According to r2SCAN+rVV10, monoclinic Gd(SH)$_2$Br in P2$_1$/m, no. 11 has an E$_{hull}$ of 0.0 meV/atom, an energy of cohesion of 4.00 eV atom⁻¹ and a ρ of 4.30 g/cm³.
According to r2SCAN+rVV10, orthorhombic RbMgAuTe$_2$ in Cmme, no. 67 has an E$_{hull}$ of 21 meV/atom, an energy of cohesion of 3.14 eV atom⁻¹, a ρ of 5.60 g/cm³ and an E$_{form}$ (SOC) of -0.830 eV atom⁻¹.
According to r2SCAN+U, strontium hexaferrite (SrFe$_{12}$O$_{19}$) has an E$_{hull}$ of 1 meV/atom and a ρ of 5.07 g/cm³. Experiment gives it a density of 5.14 g/cm³ (magnetoplumbite, 298 K, theoretical (X-ray) density).
According to r2SCAN+rVV10, tetragonal FrNaS in P4/nmm, no. 129 has an E$_{hull}$ of 0.0 meV/atom, a ρ of 5.02 g/cm³ and an E$_{form}$ (SOC) of -1.280 eV atom⁻¹.
At the DFT (r2SCAN) level, Cs3MoReO8 in R3m shows an E$_{hull}$ of 0.0 meV/atom, an energy of cohesion of 5.11 eV atom⁻¹, a ρ of 4.79 g/cm³ and an E$_{form}$ (SOC) of -2.184 eV atom⁻¹.
At the r2SCAN+rVV10 level, rhombohedral MgHgI$_2$ in R$\bar{3}$m, no. 166 shows an E$_{hull}$ of 129 meV/atom, an energy of cohesion of 2.15 eV atom⁻¹, a ρ of 4.96 g/cm³ and an E$_{form}$ (SOC) of -0.751 eV atom⁻¹.
At the r2SCAN+rVV10 level, monoclinic CaSeO$_4$·2H$_2$O in C2/c, no. 15 shows an E$_{hull}$ of 3 meV/atom, an energy of cohesion of 4.08 eV atom⁻¹ and a ρ of 2.83 g/cm³. Experiment gives it a density of 2.68 g/cm³ (monoclinic, 298 K).
At the r2SCAN+rVV10 level, triclinic C$_{32}$H$_{24}$N$_2$O$_2$ in P$\bar{1}$, no. 2 shows an E$_{hull}$ of 197 meV/atom, an energy of cohesion of 5.34 eV atom⁻¹ and a ρ of 1.45 g/cm³.
At the DFT (r2SCAN) level, monoclinic Ca$_8$AuZn$_2$ in Cm, no. 8 shows an E$_{hull}$ of 77 meV/atom, an energy of cohesion of 2.29 eV atom⁻¹, a ρ of 2.88 g/cm³ and an E$_{form}$ (SOC) of -0.203 eV atom⁻¹.
According to r2SCAN+rVV10, orthorhombic Rb$_4$OF$_2$ in Pbam, no. 55 has an E$_{hull}$ of 15 meV/atom, an energy of cohesion of 3.27 eV atom⁻¹ and a ρ of 3.97 g/cm³.
According to DFT (r2SCAN), monoclinic GdAu$_2$(SO$_4$)$_4$ in C2/m, no. 12 has an E$_{hull}$ of 0.0 meV/atom, an energy of cohesion of 4.39 eV atom⁻¹, a ρ of 4.79 g/cm³ and an E$_{form}$ (SOC) of -1.429 eV atom⁻¹.
According to r2SCAN+rVV10, monoclinic C$_{18}$H$_{15}$NO$_5$ in Cc, no. 9 has an E$_{hull}$ of 234 meV/atom, an energy of cohesion of 5.18 eV atom⁻¹ and a ρ of 1.44 g/cm³.
At the r2SCAN+U level, Cs2LiPuI5 in Cmc21 shows an E$_{hull}$ of 0.0 meV/atom and a ρ of 4.55 g/cm³.
According to DFT (r2SCAN), ScPO4 in P63mc has an E$_{hull}$ of 153 meV/atom, an energy of cohesion of 6.14 eV atom⁻¹ and a ρ of 1.79 g/cm³. Measurements on ScPO4 (tetragonal, I41/amd) find a density of 3.7 g/cm³.
According to r2SCAN+U, cubic LiBa$_4$U$_3$O$_{12}$ in Im$\bar{3}$m, no. 229 (remark: One compound that might be among its lowest competing phases, Ba17U11O42 (from the Materials Project, space group P-1, with 70 atoms in its primitive cell), went uncalculated, so the energy above the hull may be too low) has an E$_{hull}$ of 8 meV/atom.
At the r2SCAN+rVV10 level, Cl6H8N2Pt in Fm-3m, #225 shows an E$_{hull}$ of 5 meV/atom, an energy of cohesion of 3.24 eV atom⁻¹, a ρ of 3.21 g/cm³ and an E$_{form}$ (SOC) of -0.753 eV atom⁻¹. Experiment gives it a density of 3065 kg/m³ (293 K) and a formation enthalpy of -984 kJ/mol (cubic).
At the DFT (r2SCAN) level, AuRhO2 in P63/mmc shows an E$_{hull}$ of 58 meV/atom, an energy of cohesion of 4.30 eV atom⁻¹, a ρ of 10.85 g/cm³ and an E$_{form}$ (SOC) of -0.658 eV atom⁻¹.
According to DFT (r2SCAN), orthorhombic CuMg$_{14}$ZnO$_{16}$ in Pmmm, no. 47 has an E$_{hull}$ of 20 meV/atom, an energy of cohesion of 5.07 eV atom⁻¹ and a ρ of 4.03 g/cm³.
According to r2SCAN+rVV10, PS2 in C2 has an E$_{hull}$ of 98 meV/atom, an energy of cohesion of 3.35 eV atom⁻¹ and a ρ of 2.29 g/cm³.
According to r2SCAN+rVV10, orthorhombic LiSn$_3$Cl$_7$ in C222$_1$, no. 20 has an E$_{hull}$ of 65 meV/atom, an energy of cohesion of 3.25 eV atom⁻¹, a ρ of 3.33 g/cm³ and an E$_{form}$ (SOC) of -1.310 eV atom⁻¹.
At the r2SCAN+U level, monoclinic MgNiAs$_2$O$_7$ in P2$_1$/c, no. 14 shows an E$_{hull}$ of 14 meV/atom and a ρ of 4.32 g/cm³.
According to r2SCAN+rVV10, Rb3CePu2Te6 in C2/m has an E$_{hull}$ of 0.0 meV/atom, an energy of cohesion of 3.97 eV atom⁻¹ and a ρ of 5.86 g/cm³.
According to DFT (r2SCAN), Mo2O3(PO4)2 in Pnma has an E$_{hull}$ of 0.0 meV/atom, an energy of cohesion of 5.47 eV atom⁻¹ and a ρ of 3.56 g/cm³.
According to DFT (r2SCAN), HfZrO4 in Cmmm has an E$_{hull}$ of 52 meV/atom, an energy of cohesion of 7.62 eV atom⁻¹, a ρ of 7.26 g/cm³ and an E$_{form}$ (SOC) of -3.718 eV atom⁻¹.
According to DFT (r2SCAN), tetragonal MgCdS$_2$ in I4$_1$/amd, no. 141 has an E$_{hull}$ of 61 meV/atom, an energy of cohesion of 3.35 eV atom⁻¹ and a ρ of 4.37 g/cm³.
According to r2SCAN+rVV10, tetragonal Rb$_3$MgCl$_5$ in I4/mcm, no. 140 has an E$_{hull}$ of 21 meV/atom, an energy of cohesion of 3.49 eV atom⁻¹ and a ρ of 2.83 g/cm³.
According to DFT (r2SCAN), orthorhombic Tl$_2$CuCl$_3$F in Cmmm, no. 65 has an E$_{hull}$ of 7 meV/atom, an energy of cohesion of 3.07 eV atom⁻¹, a ρ of 6.15 g/cm³ and an E$_{form}$ (SOC) of -1.181 eV atom⁻¹.
At the r2SCAN+U level, triclinic Mg$_2$MnTaO$_6$ in P1, no. 1 shows an E$_{hull}$ of 44 meV/atom, a ρ of 5.95 g/cm³ and an E$_{form}$ (SOC) of -2.851 eV atom⁻¹.
According to DFT (r2SCAN), TlCuPu2S4 in Cmcm has an E$_{hull}$ of 0.0 meV/atom, an energy of cohesion of 4.56 eV atom⁻¹, a ρ of 7.60 g/cm³ and an E$_{form}$ (SOC) of -1.477 eV atom⁻¹.
According to r2SCAN+rVV10, rhombohedral K$_4$Ce$_3$DyS$_8$ in R$\bar{3}$m, no. 166 has an E$_{hull}$ of 5 meV/atom, a ρ of 3.78 g/cm³ and a M$_{tot}$ (excl. Dy 4f) of 3 μB per formula unit.
At the DFT (r2SCAN) level, rhombohedral Na$_4$SmDy$_3$S$_8$ in R$\bar{3}$m, no. 166 shows an E$_{hull}$ of 2 meV/atom and a ρ of 4.48 g/cm³.
At the r2SCAN+rVV10 level, monoclinic LaMgAuTe$_3$ in P2$_1$/m, no. 11 shows an E$_{hull}$ of 67 meV/atom, an energy of cohesion of 3.99 eV atom⁻¹, a ρ of 7.21 g/cm³ and an E$_{form}$ (SOC) of -1.090 eV atom⁻¹.